## tantalum disulfide, two-dimensional (2D) nanosheet, bilayer, 0° twist, S at the hollow site
LDA (VWN) results
mean density of states in a window of roughly ±0.2 eV centred on EF: 0.744 states/eV per atom

## terbium silver sulfide TbAgS2 [P-42_1m]
r²SCAN results
enthalpy of formation: -1.57 eV/atom

## boron nitride [F-43m], P = 16 GPa
GW (G₀W₀@PBEsol) results
calculated bandgap energy: 6.11 eV
lab value: BN (cubic (zincblende), F-43m) at ambient pressure: band gap 6.0 eV (indirect)

## RuIr3 intermetallic [Pm-3m]
GGA-PBE results
mean density of states in a window of roughly ±0.4 eV centred on EF: 0.979 states/eV per atom
alloy formation energy referenced to the Fm-3m phases of iridium and ruthenium: -59.24 meV/atom

## half-Heusler LiZnAs [F-43m]
GGA-PBEsol results
lowest optical phonon frequency at Γ (imaginary shown as negative): 182.9 cm⁻¹
average lattice thermal conductivity at 300 K: 6.594 W m⁻¹ K⁻¹
average κL at 300 K (isotopically pure): 6.761 W m⁻¹ K⁻¹

## thorium molybdenum boride ThMoB4 [Cmmm]
r²SCAN results
enthalpy of formation: -0.60 eV/atom

## Fe2TaVO6 [R3]
r²SCAN results
cell volume per atom: 10.7 A^3/atom

## nickeline (nickel arsenide) [P6_3/mmc], P = 5 GPa
GGA-PBEsol results
ρλ along the c-axis: 7.678 10⁻¹⁶ Ω m²

## silver copper bromide AgCuBr4 [P-1]
HSE results
calculated Eg^dir: 0.69 eV

## B2 ScAg [Pm-3m]
r²SCAN results
cell volume per atom: 19.9 A^3/atom
lab value: volume 19.86 Å³/atom (diffraction)

## CrSeS [C2/m]
r2SCAN+rVV10 results
largest site-resolved magnetic moment: 2.78 Bohr magnetons
magnetization: 0.00 T
energy advantage of parallel spin alignment over the best alternative arrangement: -27.2 meV per magnetic atom

## magnesium cyanamide [I-42d]
GGA-PBE results
calculated Eg^dir: 3.85 eV

## zirconium tungsten molybdenum nitride Zr3WMo2N6 [P3m1]
PET-MAD-S 1.6 (machine-learned potential) results
B0: 269 GPa

## TiPt2 intermetallic [Cmmm]
EAM (force field) results
cell volume per atom: 15.7 A^3/atom

## calcium cadmium phosphide CaCd2P2 [P-3m1]
r2SCAN+rVV10 results
lowest zone-centre optical mode frequency: 78 cm⁻¹
highest zone-centre vibrational frequency including the LO shift: 315 cm⁻¹
average polar-mode frequency ⟨ω⟩: 202 cm⁻¹

## sodium copper niobium sulfide NaCuNb2S4 [R-3m], (0001) surface plane
r²SCAN results
valence band maximum below the vacuum level: 1.85 eV

## scandium indium aluminum nitride ScInAlN3 [Imm2]
GGA-PBE results
lowest optical phonon frequency at Γ (imaginary shown as negative): -155.0 cm⁻¹

## lead gallium oxide PbGa2O4 [Ama2]
r²SCAN results
electron density-of-states effective mass: 2.50 m₀
minimum directional electron effective mass: 0.76 m₀
largest principal value of the conduction-band effective mass tensor: 9.57 m₀
vertical energy gap from the conduction band edge to the next band up: 1.36 eV
m*_DOS,h: 7.28 m₀
effective hole mass mh* along the direction of smallest mass: 1.21 m₀

## wurtzite aluminum nitride, +3% axial strain along [11-20] at fixed cross-section
PET-OMAD-S (machine-learned potential) results
strain energy Es: 10.30 meV/atom
uniaxial stress (tension positive): 10.25 GPa

## RbKAuAs [Pbcm]
HSE results
calculated bandgap energy: 1.58 eV

## potassium phosphide KP8 [P-1]
HSE results
calculated bandgap energy: 2.59 eV

## Mn2OSe [P-4m2]
r²SCAN results
maximal altermagnetic spin-splitting energy: 0.80 eV
mean altermagnetic spin-splitting energy ⟨ΔE⟩: 0.260 eV
E(lowest non-altermagnetic order) − E(lowest altermagnetic order): 19.5 meV per magnetic atom

## double perovskite FeMn2O6Sb
r2SCAN+U results
ρ: 5.88 g/cm³
decomposition energy ΔEd (compound minus competing phases): 40 meV/atom
lab value: FeMn2O6Sb (ilmenite type, R-3): density 5.63 g/cm³

## indium gallium aluminum phosphide InGaAlP3 [P3m1]
r²SCAN results
calculated bandgap energy: 1.53 eV